Calculated properties

Calculations on a Re-for-Al substitution (site 1 of 2) in monoclinic CaAl2O4 [#11] (1 out of 8) with PBEsol yield a calculated widest band gap in the vicinity of the Fermi level of 2.765 eV and a calculated energy gap between occupied and unoccupied states of 0.564 eV.
With HSE06, we obtain for Ba2LaRuO6 [R-3] (remark: not the ground state) a calculated widest band gap in the vicinity of the Fermi level of 2.236 eV, a calculated energy gap between occupied and unoccupied states of 2.236 eV and a largest atomic spin magnetic moment of 1.888 μB. In the lab, Ba2LaRuO6 (P-1) shows an ordered moment of 1.96 μB (powder, for Ru, neutron diffraction).
Calculations on tetragonal BaSr2Hf3O9 [#123] with DD-RSH-CAM yield a calculated widest band gap in the vicinity of the Fermi level of 6.641 eV and a calculated energy gap between occupied and unoccupied states of 6.641 eV.
Calculations on a neutral vacancy on the N sublattice in triclinic HgZnC4N4Se4 [#1] (simulation box of 28 atoms) with DD-RSH-CAM yield a calculated widest band gap in the vicinity of the Fermi level of 3.281 eV, a calculated energy gap between occupied and unoccupied states of 3.281 eV, a total spin magnetic moment of the cell of 1 μB and a largest atomic spin magnetic moment of 0.480 μB.
Calculations on Ag substituting for Si (site 2 of 5) in 15R-SiC [R3m] (1 in 20) with r²SCAN yield a calculated widest band gap in the vicinity of the Fermi level of 0.634 eV and a calculated energy gap between occupied and unoccupied states of 0.000 eV. In the lab, undoped SiC (15R, R3m) shows a band gap of 2.99 eV (indirect).
With HSE06+D3(BJ), we obtain for an Al-for-Ga substitution (site 3 of 5) in trigonal In3Ga5TeSe7 [#156] (1 out of 15) (remark: doubtful) a calculated widest band gap in the vicinity of the Fermi level of 0.433 eV.
With HSE06, we obtain for a Pb-for-Mg substitution in anti-bixbyite Mg3N2 (1 out of 24) a calculated widest band gap in the vicinity of the Fermi level of 1.263 eV and a calculated energy gap between occupied and unoccupied states of 1.263 eV. Experiment gives undoped Mg3N2 (anti-bixbyite, Ia-3) a band gap of 2.8 eV.
With DD-r2SCANH, we obtain for orthorhombic AgNCO [#63] a calculated widest band gap in the vicinity of the Fermi level of 4.232 eV and a calculated energy gap between occupied and unoccupied states of 4.232 eV. As measured, it has an optical gap of 4.0 eV (optical).
With HSE06, we obtain for a Pt-for-Al substitution in 2H-CuAlO2 (25% Pt substitution) a calculated widest band gap in the vicinity of the Fermi level of 1.344 eV and a calculated energy gap between occupied and unoccupied states of 0.000 eV.
Calculations on neutral interstitial Cu in monoclinic In3GaTe2Se2 [#6] (simulation box of 32 atoms) with HSE06+D3(BJ) yield a calculated widest band gap in the vicinity of the Fermi level of 0.627 eV and a calculated energy gap between occupied and unoccupied states of 0.000 eV.
Calculations on a neutral vacancy on the O sublattice (next to 3 Lu and 1 Ti) in monoclinic Lu2TiO5 [#11] (simulation box of 32 atoms) with DSH yield a calculated widest band gap in the vicinity of the Fermi level of 3.792 eV and a calculated energy gap between occupied and unoccupied states of 2.653 eV.
With HSE06, we obtain for a S-for-Te substitution (site 1 of 3) in tetragonal HgZn4Te5 [#119] (1 out of 25) a calculated widest band gap in the vicinity of the Fermi level of 1.509 eV and a calculated energy gap between occupied and unoccupied states of 1.509 eV.